Calculated properties

At the r2SCAN+U level, Bi$_{6}$VO$_{8}$(PO$_{4}$)$_{2}$ (No. 5) shows a bulk-to-shear modulus ratio of 1.60, a longitudinal acoustic velocity of 3.79 km s⁻¹, a transverse speed of sound of 2.22 km s⁻¹, an average sound velocity of 2.46 km s⁻¹, a Debye temperature θ$_{D}$ of 307 K and a theoretical minimum κ$_{L}$ of 0.80 W/mK.
At the DFT (PBEsol) level, the (110) surface plane of Au$_{5}$Zn$_{4}$Al (No. 123) (d$_{slab}$ = 6.7 Å) (remark: doubtful) shows an electronic density of states near the Fermi level (within about 0.2 eV) of 0.309 states/eV per atom.
At the HSE06 with r2SCAN's spin-orbit shift level, a bilayer with TeO$_{2}$ on top of MgAl$_{2}$Se$_{4}$ shows a theoretical band gap of MgAl$_{2}$Se$_{4}$ of 2.101 eV and a theoretical band gap of TeO$_{2}$ of 3.665 eV.
According to r2SCAN+rVV10, Ba$_{12}$RhAu$_{5}$ (No. 12) has a density of states at the Fermi energy of 0.76 per eV per atom.
At the r2SCAN with HSE06 band edges level, Mg$_\text{Al}$ in Sr$_{6}$YAl(BO$_{3}$)$_{6}$ (No. 148) (remark: further charges may be stable) shows a ZPL energy for electron capture by the 0 charge state of 5.39 eV, an E$_{rel}$ (e⁻ capture at q = 0) of 1.31 eV, a mean phonon energy ħω for electron capture at q = 0 of 80 meV, a lower-bound Huang-Rhys factor for capture of an electron by the defect with charge 0 of 16.4, a classical nonradiative multiphonon (NMP) barrier for electron capture in charge state 0 of 3.19 eV and a PL peak position for radiative electron capture by the 0 charge state of 4.09 eV.
At the r2SCAN+U level, KNiPO$_{4}$ (No. 33) shows a shear modulus of 29 GPa and a Young's modulus E of 75 GPa.
According to DFT (r2SCAN), MgMnRh2 (P4/mmm) has an average volume of magnesium atoms by Bader partitioning of 5.1 Å3, an average volume of manganese atoms by Bader partitioning of 10.5 Å3 and an average volume of rhodium atoms by Bader partitioning of 20.8 Å3.
At the r2SCANh level, WZ GaAs shows a theoretical minimum direct band gap of 1.50 eV, a density ρ of 5.31 g cm⁻³ and an energy above the convex hull of competing phases of 12 meV atom⁻¹. Experimentally, GaAs (F-43m) has a band gap of 1.42 eV (300 K, bulk). Experimentally, GaAs (cubic, F-43m) has a density of 5.32 g/cm³ (298 K).
At the r2SCAN+rVV10 level, Cs$_{2}$O$_{2}$ (No. 71) shows an average volume per atom of 25.4 Å³ per atom. Experiment gives it a volume of 26.11 Å³/atom (diffraction).
At the DFT (r2SCAN) level, Ta$_{4}$Cu$_{2}$N (No. 227) shows a L* of 78, a colour parameter a* of 4, a CIELAB yellow-blue coordinate b* of 6 and a chroma (C*$_{ab}$) of 7.
At the SOGGA11 level, ScGaF$_{6}$ (No. 225) (keeping the ScAlF$_{6}$ lattice) shows a theoretical energy gap of 6.65 eV.
At the hybrid DFT (HSE06) level, KHI$_{2}$ (No. 140) shows a theoretical energy gap of 4.75 eV.